Sc$_{3}$GaO (Pm-3m) by r²SCAN → lowest q = 0 optical phonon frequency ν$_{opt}$ (minus sign if imaginary) 148.5 cm-1, mean linear expansion coefficient α at room temperature 10.92 ppm/°C, thermodynamic Grüneisen parameter γ$_{th}$ at room temperature 1.634, C$_{p}$(300 K) 113.55 J/(mol K), entropy at 298.15 K 134.65 J/(mol K)
half-Heusler ScPdBi (F-43m) by GGA-PBEsol → lowest q = 0 optical phonon frequency ν$_{opt}$ (minus sign if imaginary) 151.9 cm-1, mean linear expansion coefficient α at room temperature 10.48 ppm/°C, thermodynamic Grüneisen parameter γ$_{th}$ at room temperature 1.724, C$_{p}$(300 K) 72.81 J/(mol K), entropy at 298.15 K 112.14 J/(mol K)
K$_{2}$YRuO$_{6}$ (Fm-3m) by r²SCAN → lowest q = 0 optical phonon frequency ν$_{opt}$ (minus sign if imaginary) 106.6 cm-1, mean linear expansion coefficient α at room temperature 6.080 ppm/°C, thermodynamic Grüneisen parameter γ$_{th}$ at room temperature 0.975, C$_{p}$(300 K) 206.2 J/(mol K), entropy at 298.15 K 227.4 J/(mol K)
CuGaSn (F-43m) by r²SCAN → lowest q = 0 optical phonon frequency ν$_{opt}$ (minus sign if imaginary) 127.6 cm-1, mean linear expansion coefficient α at room temperature 18.60 ppm/°C, thermodynamic Grüneisen parameter γ$_{th}$ at room temperature 2.054, C$_{p}$(300 K) 75.60 J/(mol K), entropy at 298.15 K 122.04 J/(mol K)
Sc$_{2}$Se$_{3}$ (scandium sesquiselenide) (C2/c) by PET-OMAD-S (machine-learned potential) → lowest q = 0 optical phonon frequency ν$_{opt}$ (minus sign if imaginary) 58.91 cm-1, mean linear expansion coefficient α at room temperature 12.21 ppm/°C, thermodynamic Grüneisen parameter γ$_{th}$ at room temperature 1.076, C$_{p}$(300 K) 119.45 J/(mol K), entropy at 298.15 K 173.75 J/(mol K)
MgAl$_{2}$GeN$_{4}$ (I-42m) by r²SCAN → lowest q = 0 optical phonon frequency ν$_{opt}$ (minus sign if imaginary) 294.0 cm-1, mean linear expansion coefficient α at room temperature 3.266 ppm/°C, thermodynamic Grüneisen parameter γ$_{th}$ at room temperature 0.779, C$_{p}$(300 K) 127.52 J/(mol K), entropy at 298.15 K 94.24 J/(mol K)
SrAuAs (P6$_{3}$/mmc) by PET-OMAD-S (machine-learned potential) → lowest q = 0 optical phonon frequency ν$_{opt}$ (minus sign if imaginary) 52.75 cm-1, mean linear expansion coefficient α at room temperature 10.26 ppm/°C, α$_{⊥c}$(300 K) 15.18 ppm/°C, α$_{c}$ at room temperature 0.416 ppm/°C, thermodynamic Grüneisen parameter γ$_{th}$ at room temperature 1.062, C$_{p}$(300 K) 73.53 J/(mol K)
Sc2AsSe (P4/mmm) by GGA-PBEsol → lowest q = 0 optical phonon frequency ν$_{opt}$ (minus sign if imaginary) 95.29 cm-1, mean linear expansion coefficient α at room temperature 11.82 ppm/°C, α$_{⊥c}$(300 K) 12.04 ppm/°C, α$_{c}$ at room temperature 11.39 ppm/°C, thermodynamic Grüneisen parameter γ$_{th}$ at room temperature 1.665, C$_{p}$(300 K) 96.08 J/(mol K)
IrPt (R-3m) by r²SCAN → lowest q = 0 optical phonon frequency ν$_{opt}$ (minus sign if imaginary) 110.0 cm-1, mean linear expansion coefficient α at room temperature 7.810 ppm/°C, α$_{⊥c}$(300 K) 7.390 ppm/°C, α$_{c}$ at room temperature 8.650 ppm/°C, thermodynamic Grüneisen parameter γ$_{th}$ at room temperature 2.713, C$_{p}$(300 K) 50.96 J/(mol K)
ZrS2 (Fd-3m) by r²SCAN → lowest q = 0 optical phonon frequency ν$_{opt}$ (minus sign if imaginary) 59.72 cm-1, mean linear expansion coefficient α at room temperature 9.957 ppm/°C, thermodynamic Grüneisen parameter γ$_{th}$ at room temperature 0.845, C$_{p}$(300 K) 68.16 J/(mol K), entropy at 298.15 K 85.05 J/(mol K); vs experiment: ZrS2 (P-3m1): linear thermal expansion coefficient = 11.7 10⁻⁶/K (300 to 1273 K), heat capacity = 68.8 J/(mol K) (298 K), standard entropy = 18.7 cal/(mol K) (298 K)
LaPtSb (F-43m) by PET-OMAD-S (machine-learned potential) → lowest q = 0 optical phonon frequency ν$_{opt}$ (minus sign if imaginary) 89.80 cm-1, mean linear expansion coefficient α at room temperature 14.77 ppm/°C, thermodynamic Grüneisen parameter γ$_{th}$ at room temperature 2.704, C$_{p}$(300 K) 75.84 J/(mol K), entropy at 298.15 K 138.24 J/(mol K)
Ir$_{3}$Ga (I4/mcm) by r²SCAN → lowest q = 0 optical phonon frequency ν$_{opt}$ (minus sign if imaginary) 72.60 cm-1, mean linear expansion coefficient α at room temperature 7.724 ppm/°C, thermodynamic Grüneisen parameter γ$_{th}$ at room temperature 2.465, C$_{p}$(300 K) 99.08 J/(mol K), entropy at 298.15 K 147.64 J/(mol K)
Ti$_{3}$C$_{2}$N (I4/mmm) by r²SCAN → lowest q = 0 optical phonon frequency ν$_{opt}$ (minus sign if imaginary) 258.0 cm-1, mean linear expansion coefficient α at room temperature 6.059 ppm/°C, thermodynamic Grüneisen parameter γ$_{th}$ at room temperature 1.700, C$_{p}$(300 K) 106.50 J/(mol K), entropy at 298.15 K 80.40 J/(mol K)
HfTiN2O (I4mm) by r²SCAN → lowest q = 0 optical phonon frequency ν$_{opt}$ (minus sign if imaginary) 179.9 cm-1, mean linear expansion coefficient α at room temperature 1.453 ppm/°C, thermodynamic Grüneisen parameter γ$_{th}$ at room temperature 0.391, C$_{p}$(300 K) 90.80 J/(mol K), entropy at 298.15 K 91.85 J/(mol K)
Cr3Si-type Mo$_{3}$Pt by PET-OMAD-S (machine-learned potential) → lowest q = 0 optical phonon frequency ν$_{opt}$ (minus sign if imaginary) 89.12 cm-1, mean linear expansion coefficient α at room temperature 7.276 ppm/°C, thermodynamic Grüneisen parameter γ$_{th}$ at room temperature 2.272, C$_{p}$(300 K) 95.96 J/(mol K), entropy at 298.15 K 134.72 J/(mol K)
MgSO4 (Cmcm) by GGA-PBEsol → lowest q = 0 optical phonon frequency ν$_{opt}$ (minus sign if imaginary) 144.9 cm-1, mean linear expansion coefficient α at room temperature 13.27 ppm/°C, thermodynamic Grüneisen parameter γ$_{th}$ at room temperature 1.098, C$_{p}$(300 K) 97.68 J/(mol K), entropy at 298.15 K 91.14 J/(mol K); vs experiment: linear thermal expansion coefficient = 12.5 10⁻⁶/K (300 K, neutron powder diffraction); MgSO4 (orthorhombic): standard entropy = 91.6 J/(mol K) (298 K); MgSO4 (phase not stated): heat capacity = 23.06 cal/(mol K) (298 K)
MgBe2N2 (P-3m1) by GGA-PBEsol → lowest q = 0 optical phonon frequency ν$_{opt}$ (minus sign if imaginary) 325.5 cm-1, mean linear expansion coefficient α at room temperature 7.699 ppm/°C, α$_{⊥c}$(300 K) 7.336 ppm/°C, α$_{c}$ at room temperature 8.424 ppm/°C, thermodynamic Grüneisen parameter γ$_{th}$ at room temperature 1.407, C$_{p}$(300 K) 72.80 J/(mol K)
half-Heusler LiAlSn (F-43m) by GGA-PBEsol → lowest q = 0 optical phonon frequency ν$_{opt}$ (minus sign if imaginary) 260.1 cm-1, mean linear expansion coefficient α at room temperature 14.38 ppm/°C, thermodynamic Grüneisen parameter γ$_{th}$ at room temperature 1.189, C$_{p}$(300 K) 68.94 J/(mol K), entropy at 298.15 K 89.19 J/(mol K)
Hg$_{2}$Cd$_{2}$SeTe$_{3}$ (Fmm2) by GGA-PBEsol → lowest q = 0 optical phonon frequency ν$_{opt}$ (minus sign if imaginary) 24.79 cm-1, mean linear expansion coefficient α at room temperature 4.424 ppm/°C, thermodynamic Grüneisen parameter γ$_{th}$ at room temperature 0.473, C$_{p}$(300 K) 195.28 J/(mol K), entropy at 298.15 K 396.48 J/(mol K)
α-titanium (Ti) (P6$_{3}$/mmc) by GGA-PBEsol → lowest q = 0 optical phonon frequency ν$_{opt}$ (minus sign if imaginary) 126.9 cm-1, mean linear expansion coefficient α at room temperature 7.418 ppm/°C, thermodynamic Grüneisen parameter γ$_{th}$ at room temperature 1.099, C$_{p}$(300 K) 24.31 J/(mol K), entropy at 298.15 K 31.75 J/(mol K); vs experiment: linear thermal expansion coefficient = 8.6 10⁻⁶/K (polycrystal, 298 K, CRC Handbook value), Grüneisen parameter = 1.15 (295 K, from tabulated expansion), heat capacity = 25 J/(mol K) (at STP), standard entropy = 30.76 J/(mol K) (298 K)
TaMoRhPt (Pmmm) by PET-OMAD-S (machine-learned potential) → lowest q = 0 optical phonon frequency ν$_{opt}$ (minus sign if imaginary) 119.3 cm-1, mean linear expansion coefficient α at room temperature 6.413 ppm/°C, thermodynamic Grüneisen parameter γ$_{th}$ at room temperature 2.114, C$_{p}$(300 K) 96.16 J/(mol K), entropy at 298.15 K 136.16 J/(mol K)
antiperovskite La$_{3}$InO by GGA-PBEsol → lowest q = 0 optical phonon frequency ν$_{opt}$ (minus sign if imaginary) 88.03 cm-1, mean linear expansion coefficient α at room temperature 10.11 ppm/°C, thermodynamic Grüneisen parameter γ$_{th}$ at room temperature 1.409, C$_{p}$(300 K) 121.60 J/(mol K), entropy at 298.15 K 201.15 J/(mol K)
Ga$_{2}$Al$_{2}$As$_{3}$Bi (Cmm2) by PET-OMAD-S (machine-learned potential) → lowest q = 0 optical phonon frequency ν$_{opt}$ (minus sign if imaginary) 50.18 cm-1, mean linear expansion coefficient α at room temperature 3.640 ppm/°C, thermodynamic Grüneisen parameter γ$_{th}$ at room temperature 0.401, C$_{p}$(300 K) 184.80 J/(mol K), entropy at 298.15 K 275.52 J/(mol K)
GaAl$_{3}$Sb$_{4}$ (Cm) by PET-OMAD-S (machine-learned potential) → lowest q = 0 optical phonon frequency ν$_{opt}$ (minus sign if imaginary) 45.16 cm-1, mean linear expansion coefficient α at room temperature 3.237 ppm/°C, thermodynamic Grüneisen parameter γ$_{th}$ at room temperature 0.371, C$_{p}$(300 K) 184.64 J/(mol K), entropy at 298.15 K 281.92 J/(mol K)
AgCu2Pt (P-6m2) by PET-OMAD-S (machine-learned potential) → lowest q = 0 optical phonon frequency ν$_{opt}$ (minus sign if imaginary) 53.26 cm-1, mean linear expansion coefficient α at room temperature 16.58 ppm/°C, α$_{⊥c}$(300 K) 16.11 ppm/°C, α$_{c}$ at room temperature 17.52 ppm/°C, thermodynamic Grüneisen parameter γ$_{th}$ at room temperature 2.791, C$_{p}$(300 K) 99.92 J/(mol K)
ScZrRh$_{2}$ (Fm-3m) by GGA-PBEsol → lowest q = 0 optical phonon frequency ν$_{opt}$ (minus sign if imaginary) 125.2 cm-1, mean linear expansion coefficient α at room temperature 9.595 ppm/°C, thermodynamic Grüneisen parameter γ$_{th}$ at room temperature 1.998, C$_{p}$(300 K) 98.84 J/(mol K), entropy at 298.15 K 145.44 J/(mol K)
FeSb$_{2}$ (iron diantimonide) (Pnnm) by GGA-PBEsol → lowest q = 0 optical phonon frequency ν$_{opt}$ (minus sign if imaginary) 89.02 cm-1, mean linear expansion coefficient α at room temperature 9.567 ppm/°C, thermodynamic Grüneisen parameter γ$_{th}$ at room temperature 1.662, C$_{p}$(300 K) 72.60 J/(mol K), entropy at 298.15 K 99.24 J/(mol K)
SrMg5Sb4 (P-3m1) by r²SCAN → lowest q = 0 optical phonon frequency ν$_{opt}$ (minus sign if imaginary) 43.91 cm-1, mean linear expansion coefficient α at room temperature 17.05 ppm/°C, thermodynamic Grüneisen parameter γ$_{th}$ at room temperature 1.611, C$_{p}$(300 K) 242.7 J/(mol K), entropy at 298.15 K 377.8 J/(mol K)
ScAlO$_{3}$ (scandium orthoaluminate) (P2$_{1}$/m) by r²SCAN → lowest q = 0 optical phonon frequency ν$_{opt}$ (minus sign if imaginary) 124.3 cm-1, mean linear expansion coefficient α at room temperature 4.467 ppm/°C, thermodynamic Grüneisen parameter γ$_{th}$ at room temperature 0.892, C$_{p}$(300 K) 86.55 J/(mol K), entropy at 298.15 K 69.15 J/(mol K); vs experiment: ScAlO3 (Pnma): linear thermal expansion coefficient = 9 10⁻⁶/K (283 to 1373 K, high-temperature X-ray powder diffraction)
Hf3TaC4 (Pmmm) by PET-OMAD-S (machine-learned potential) → lowest q = 0 optical phonon frequency ν$_{opt}$ (minus sign if imaginary) 116.5 cm-1, mean linear expansion coefficient α at room temperature 5.940 ppm/°C, thermodynamic Grüneisen parameter γ$_{th}$ at room temperature 1.709, C$_{p}$(300 K) 151.44 J/(mol K), entropy at 298.15 K 162.24 J/(mol K)
Ag$_{3}$Ga (P-6m2) by r²SCAN → lowest q = 0 optical phonon frequency ν$_{opt}$ (minus sign if imaginary) 48.03 cm-1, mean linear expansion coefficient α at room temperature 21.68 ppm/°C, α$_{⊥c}$(300 K) 22.95 ppm/°C, α$_{c}$ at room temperature 19.14 ppm/°C, thermodynamic Grüneisen parameter γ$_{th}$ at room temperature 2.662, C$_{p}$(300 K) 103.24 J/(mol K)
delafossite silver aluminium oxide (AgAlO2) (R-3m) by GGA-PBEsol → lowest q = 0 optical phonon frequency ν$_{opt}$ (minus sign if imaginary) 98.64 cm-1, mean linear expansion coefficient α at room temperature 7.230 ppm/°C, α$_{⊥c}$(300 K) 9.086 ppm/°C, α$_{c}$ at room temperature 3.518 ppm/°C, thermodynamic Grüneisen parameter γ$_{th}$ at room temperature 1.309, C$_{p}$(300 K) 74.36 J/(mol K)